{"formula": "ZnCdBe₂S₄", "sg": "P3m1", "xc": "DFT (r2SCAN)", "frequency of the lowest Γ-point optical mode (negative values denote imaginary frequencies) [cm⁻¹]": 44.43, "mean electronic dielectric constant ε_∞": 5.258, "zero-frequency electronic refractive index (directional average)": 2.293, "double refraction (n_e − n_o)": 0.098}
{"formula": "TaTiMg₂N₄", "sg": "P2/m", "xc": "DFT (r2SCAN)", "remark": "metallic, and in good metals electrons carry most of the heat", "κ_e at 300 K (Wiedemann–Franz, PBEsol) [W/(m K)]": 18, "bulk-to-shear modulus ratio": 1.34, "longitudinal sound velocity [km s⁻¹]": 8.08, "shear wave velocity [km s⁻¹]": 4.94, "Debye velocity [km s⁻¹]": 5.46, "T_D [K]": 752, "minimum phonon thermal conductivity [W/(m K)]": 2.1}
{"formula": "VAsTe", "sg": "Immm", "xc": "DFT (r2SCAN)", "magnetic moment per atom [μB/atom]": 0.00}
{"formula": "Ru₅Sc₆As", "sg": "Immm", "xc": "DFT (r2SCAN)", "occupation n_3d per Sc atom": 1.8, "centre of gravity of the occupied Sc 3d states with respect to the Fermi energy [eV]": -2.12, "occupation n_4d per Ru atom": 7.5, "centre of gravity of the occupied Ru 4d states with respect to the Fermi energy [eV]": -1.96, "occupation n_4s per As atom": 1.6, "centre of gravity of the occupied As 4s states with respect to the Fermi energy [eV]": -11.86}
{"formula": "Ga₃Na₃GeO₈", "sg": "R-3m", "xc": "r2SCAN shifted to the HSE06 gap", "direct absorption edge (α = 1 μm⁻¹) [eV]": 5.60, "calculated optical absorption onset relative to E_g [eV]": 0.41, "direct absorption edge (α = 10 μm⁻¹) [eV]": 6.01, "α_dir(589 nm) [per μm]": 0.00, "theoretical maximum power conversion efficiency of a 0.5 μm thick solar cell from direct absorption [%]": 0.0}
{"formula": "In₃Pd₄Sr₂Sb", "sg": "P-4m2", "xc": "DFT (r2SCAN)", "ΔE_f [eV atom⁻¹]": -0.71}
{"formula": "TiLiKF₆", "sg": "P312", "xc": "QSGW with the vertex", "fundamental gap from vertex-corrected quasiparticle self-consistent GW [eV]": 11.05, "E_g^dir (QSGW + vertex) [eV]": 11.05}
{"formula": "In₃AgAu₂Y₂Ca", "sg": "Amm2", "xc": "HISS", "electronic density of states near the Fermi level (within about 0.4 eV) [states/eV per atom]": 0.368}
{"formula": "Cd₂Ba₅Sb₄O₂", "sg": "C2/m", "xc": "HSE06 with spin–orbit coupling", "thermopower S (undoped, best-conducting direction, 300 K) [uV/K]": -62, "thermopower S (undoped, best-conducting direction, 600 K) [uV/K]": -123, "thermopower S (undoped, best-conducting direction, 900 K) [uV/K]": -132, "zero-doping Seebeck coefficient at 300 K in the second most conductive principal direction [uV/K]": 306, "zero-doping Seebeck coefficient at 600 K in the second most conductive principal direction [uV/K]": -336, "zero-doping Seebeck coefficient at 900 K in the second most conductive principal direction [uV/K]": -257}
{"formula": "ThNa₂GeS₄", "sg": "P2/m", "xc": "r2SCAN shifted to the HSE06 gap", "refractive index along c* at a wavelength of 589 nm": 2.51, "n_b(589 nm)": 2.84, "refractive index n_a at 589 nm": 2.88}
{"formula": "Sn₄SeTe₃", "sg": "P2/c", "case": "neutral V(Te) (site 3 of 3), 32-atom host supercell", "xc": "hybrid DFT (HSE06)", "calculated energy of the lowest unoccupied state relative to the highest occupied state [eV]": 0.000}
{"formula": "YGd₇O₁₂", "sg": "I2₁2₁2₁", "xc": "hybrid DFT (HSE06)", "high-frequency dielectric constant": 3.67, "refractive index": 1.92, "birefringence": 0.000, "sub-gap reflectivity R": 0.099, "α_el [Å³ per formula unit]": 35.2}
{"formula": "PdCu₂AgF₈", "sg": "C2/m", "xc": "r2SCAN+U", "Ag 4d contribution to N(E_F) in states per eV per Ag atom": 0.74, "Cu 3d contribution to N(E_F) in states per eV per Cu atom": 0.059, "Pd 4d contribution to N(E_F) in states per eV per Pd atom": 0.87, "F 2p contribution to N(E_F) in states per eV per F atom": 0.13}
{"formula": "Zn₂CuNb", "sg": "P4/mmm", "xc": "DFT-PBEsol", "Θ_D (elastic) [K]": 380.1}
{"formula": "Ti4SiN3", "sg": "P-3m1", "case": "(10-12) surface", "xc": "DFT (r2SCAN)", "surface energy per unit area [J m-2]": 2.02}
{"formula": "tetragonal SrO₂(001)/tetragonal SnO₂(100) interface", "xc": "r2SCAN+rVV10 with HSE06 band edges", "valence band step from SnO₂ to SrO₂ [eV]": 2.24, "conduction band step from SnO₂ to SrO₂ [eV]": 4.09}
{"formula": "AlIn₃As₃N", "sg": "R3m", "xc": "DFT (r2SCAN)", "electronic density of states near the Fermi level (within about 0.2 eV) [states/eV per atom]": 0.062}
{"formula": "Rb2SrInSb2", "sg": "Ibam", "xc": "r2SCAN+rVV10", "unscreened intraband plasma energy [eV]": 1.90, "lowest bare plasma energy over all polarisations [eV]": 0.73, "lowest-energy plasmon [eV]": 0.79, "interband absorption edge [eV]": 0.87, "transparency window width above the plasmon energy [eV]": 0.08, "solar absorptance of an opaque sample [%]": 68}
{"formula": "wurtzite GaN", "sg": "P63mc", "case": "Ca on Ga's site next to a vacancy of Ga", "xc": "DFT (r2SCAN)", "remark": "Ca_Ga–v_Ga(+1) can rearrange into a lower defect; the host may rearrange around Ca_Ga–v_Ga(+1); Ca_Ga–v_Ga can rearrange into a lower defect", "binding energy of the complex (Ca(Ga)⁰ + V(Ga)⁺ -> (Ca(Ga)-V(Ga))⁺, positive means attraction) [eV]": 1.82}
{"formula": "carbon", "sg": "Fd-3m", "case": "Si(C)–Cᵢ complex", "xc": "DFT (r2SCAN)", "metastable trap level E_t − E_v (−/0) [eV]": 3.38, "metastable trap level E_t − E_v (2−/−) [eV]": 3.28}
{"formula": "Pt₅Rh₂Ni", "sg": "Fmmm", "xc": "DFT (r2SCAN)", "Ni 3d contribution to N(E_F) in states per eV per Ni atom": 1.10, "Rh 4d contribution to N(E_F) in states per eV per Rh atom": 1.25, "Pt 5d contribution to N(E_F) in states per eV per Pt atom": 0.86}
{"formula": "ScTiTa2O8", "sg": "P2", "xc": "DFT-PBEsol", "atomic volume [Å³/atom]": 11.3}
{"formula": "LuYO3", "sg": "P63/mmc", "case": "(21-30) surface", "xc": "DFT (r2SCAN)", "surface energy per unit area [J m-2]": 1.41}
{"formula": "Al₂InTlCl₈", "sg": "R-3", "xc": "r2SCAN+rVV10", "atomic volume [Å³/atom]": 28.2}
{"formula": "SnZnK₂Se₄", "sg": "I-42m", "xc": "r2SCAN+rVV10", "atomic volume [Å³/atom]": 26.7}
{"formula": "tetragonal AgYTe₂(101)/SnSe(100) (Pnma) interface, lattice match 2", "xc": "r2SCAN+rVV10 with HSE06 band edges", "valence band step from SnSe to AgYTe₂ [eV]": -0.763, "conduction band step from SnSe to AgYTe₂ [eV]": -0.309}
{"formula": "P63/mmc Ti(0001) on P63/m Si3N4(10-10)", "xc": "r2SCAN+rVV10", "remark": "this method failed a lab check: work of separation", "ideal work of separation (W_sep) [J m-2]": 4.41}
{"formula": "RuMg₂O₄", "sg": "P4₁22", "xc": "DFT (r2SCAN)", "constant-volume specific heat capacity at 298 K [kJ/(kg K)]": 0.599}
{"formula": "Pt₂ZrS₆", "sg": "C2/m", "case": "2D slab, 1-layer slab", "xc": "r2SCAN+D3(BJ)", "ΔE_f [eV atom⁻¹]": -0.84}
{"formula": "C₉H₃BCl₄F₂N₂", "sg": "P-1", "case": "at p = 1.5 GPa", "xc": "PET-OMAD-S+D3(BJ) (machine-learned potential)", "atomic volume [Å³/atom]": 12.0, "experimental value": "C9H3BCl4F2N2 (P-1) at ambient pressure: volume 13.74 Å³/atom (90 K, diffraction)"}
{"formula": "PuBrCl₃", "sg": "Cmcm", "xc": "r2SCAN+rVV10", "magnetic moment per atom [μB/atom]": 0.80}
{"formula": "cubic Na₂Se(111) grown on tetragonal SrO₂(001)", "xc": "r2SCAN+rVV10", "ideal work of separation (W_sep) [J m-2]": 0.331, "minimum atom–atom distance between film and substrate [angstrom]": 2.46, "interfacial dipole [eV]": -0.117}